Experimental results

Measurements on BMo2 (C16, I4/mcm, 12 atoms per cell) yield a unit cell volume of 146 Å³. By experiment, one obtains for VN (fcc metal lattice, Fm-3m, Z = 4, 298 K) a unit cell volume of 71 Å³. Measurements on Na2SnF6 (trirutile, P42/mnm, 18 atoms per cell) yield a unit cell volume of 259 Å³. Measurements on K2UF6 (P-62m, 9 atoms per cell, diffraction) yield a unit cell volume of 139 Å³. By experiment, one obtains for Ba2H3Br (P-3m1, 6 atoms per cell, diffraction) a unit cell volume of 129 Å³. Measurements on CaO2 (C11, I4/mmm, 6 atoms per cell) yield a unit cell volume of 75 Å³. Measurements on Ho5Os4Ge10 (Sc5Co4Si10 type, P4/mbm, 38 atoms per cell) yield a unit cell volume of 722 Å³. Measurements on KIO4 (I41/a, 24 atoms per cell, single crystal, 297 K, single-crystal X-ray diffraction) yield a unit cell volume of 413 Å³. Measurements on GaSb (zincblende, F-43m, Z = 4, 293 K) yield a unit cell volume of 229 Å³. Measurements on SrO (rock salt, Fm-3m, Z = 4, 298 K) yield a unit cell volume of 136 Å³. By experiment, one obtains for CuAgS (Pmc21, Z = 4, 120 K, diffraction) a unit cell volume of 212 Å³. By experiment, one obtains for Ba2LuCu3O6 (P4/mmm, 12 atoms per cell, diffraction) a unit cell volume of 175 Å³. Measurements on Ta3I7 (Cmce, Z = 8, diffraction) yield a unit cell volume of 2710 Å³. Measurements on BaNi2As2 (I4/mmm, 10 atoms per cell) yield a unit cell volume of 195 Å³. By experiment, one obtains for NaC2O5N2H5 (Cc, 60 atoms per cell, 293 K, diffraction) a unit cell volume of 601 Å³. By experiment, one obtains for EuFeO3 (Pnma, Z = 4, diffraction) a unit cell volume of 231 Å³. By experiment, one obtains for YbAu3 (Pmmn, 8 atoms per cell, diffraction) a unit cell volume of 150 Å³. By experiment, one obtains for ZnS (R3m, hexagonal axes, Z = 15, diffraction) a unit cell volume of 596 Å³. Measurements on Bi12GeO20 (cubic, I23, Z = 2, 298 K) yield a unit cell volume of 1040 Å³. Measurements on Yb5S(SiO4)3 (hexagonal, P63/m, 42 atoms per cell, single crystal) yield a unit cell volume of 531 Å³. Measurements on Ba3AlP3 (Cmce, 56 atoms per cell, 200 K, diffraction) yield a unit cell volume of 1690 Å³. By experiment, one obtains for CaV3O7 (Pnma, 44 atoms per cell, 212 K, diffraction) a unit cell volume of 572 Å³. By experiment, one obtains for C4H9O3N (P212121, 68 atoms per cell, 100 K, diffraction) a unit cell volume of 562 Å³. Measurements on Nd2Ru2O7 (Fd-3m, 88 atoms per cell) yield a unit cell volume of 1110 Å³.